DFT results

r²SCAN predicts that V4AmY3O16 (space group C222, no. 21) has a convex hull distance ΔE_hull of 2 meV per atom, a cohesive energy of 6.50 eV/atom, a density of 4.95 g/cm3 and a ΔHf (incl. SOC) of -3.228 eV/atom. HSE predicts that U2NiO6 (space group P321, no. 150) has a maximum magnitude of the atomic-sphere moment μ(Ni) of 1.71 μB and a maximum magnitude of the atomic-sphere moment μ(U) of 0.92 μB. r2SCAN+U gives the (1 1 0) facet of melilite-type CoCa2Si2O7 (top layer Ca, then 2 O, from the bulk band edges) a surface IP of 5.15 eV. r²SCAN gives TiW (space group Cmm2, no. 35) a density of states within about 0.2 eV of the Fermi energy of 1.270 states/eV per atom. r²SCAN predicts that Sn2CoMg (space group Cmcm, no. 63) has a cell volume per atom of 19.1 Å³/atom. r²SCAN predicts that Sc2Se2S (space group C2/m) has an rms vibrational amplitude of S in the a direction at 298 K of 0.083 Å, a S rms displacement from equilibrium along b, ⟨u_b²⟩^(1/2), at 298 K of 0.092 Å and a u_rms of S along c at 298 K of 0.085 Å. r²SCAN predicts that RhLuO3 perovskite has a mass-specific isochoric heat capacity at 298 K of 0.295 kJ/(kg K). In the lab, RhBiO3 (Pnma) shows a band gap of 1.3 eV (powder, diffuse reflectance). HSE gives RhBiO3 (space group R3c, no. 161) a calculated bandgap of 1.96 eV. PET-MAD-S 1.6 (machine-learned potential) predicts that Ag substituting for Au in CuAu3 (space group Pm-3m, no. 221) (site fraction 1/24) has an energy of substitution of 0.03 eV. r²SCAN gives Sn3Ni4Y2 (space group Cmce, no. 64) a cell volume per atom of 18.0 Å³/atom. r2SCAN with HSE06 band edges predicts that Ru2Si on BAs(001) (remark: this method failed a lab check: a barrier's change between two contacts on one III–V crystal; this method failed a lab check: a barrier's change between two nitrides or other such compounds on Si or Ge) has a φBn of 1.41 eV and a φBp of 0.353 eV. HSE06 with spin–orbit coupling predicts that electrons in Te (space group R-3) has a thermopower at 300 K for a doping level of 1e+18 cm⁻³ of -480 uV/K, a thermopower at 300 K for a doping level of 1e+19 cm⁻³ of -291 uV/K, a thermopower at 300 K for a doping level of 1e+20 cm⁻³ of -153 uV/K and a thermopower at 300 K for a doping level of 1e+21 cm⁻³ of -68 uV/K.